First-principles data

1. orthorhombic sodium amidoborane (NaBNH5) in No. 61: r2SCAN+rVV10 average on-site force constant of Na 46 N/m, average on-site force constant of B 487 N/m, average on-site force constant of N 679 N/m, average on-site force constant of H 188 N/m
2. orthorhombic neodymium manganite: r2SCAN+U (remark: 4f levels left out) E_hull 0.0 meV/atom, density 6.80 g/cm3, total magnetic moment μ_tot excluding 4f electrons 4 μB per formula unit
3. trigonal Al2Ca2Te5 in No. 164, -0.8% isotropic strain within the (0001) plane: rev-vdW-DF2 calculated smallest direct gap 0.357 eV
4. monoclinic ordered Sn0.25Ge0.75S in No. 6: hybrid DFT (HSE06) calculated Eg 1.51 eV; vs measured: Sn0.25Ge0.75S (Pnma): band gap 1.4 eV (nanostructure, diffuse reflectance)
5. orthorhombic AlBiAg2S4 in No. 31: DFT (r2SCAN) calculated band gap of the nonpolar reference structure 0.39 eV
6. m-zirconia, Sr_{Zr}–Ti_{Zr} center: hybrid DFT (HSE06) (remark: the host may rearrange around Sr_Zr–Ti_Zr(0); the host may rearrange around Sr_Zr(0)) association energy for Sr_{Zr}^{0} + Ti_{Zr}^{0} ⇌ (Sr_{Zr}–Ti_{Zr})^{0} (positive means attraction) 0.85 eV
7. orthorhombic Pd3Ni5Nb in No. 44, using the NbPd3Au5 cell parameters: PBEsol+DMFT largest persistent d-electron local moment in the paramagnet 0.782 μB, largest instantaneous d-electron local moment 1.805 μB
8. monoclinic Sn2Pd8Zr in No. 12: DFT (r2SCAN) volume-specific absorption cross-section σ_abs/V of a small sphere in H₂O (400–700 nm) 14 μm²/μm³, volume-specific absorption cross-section σ_abs/V of a small sphere in H₂O (700–1350 nm) 5.7 μm²/μm³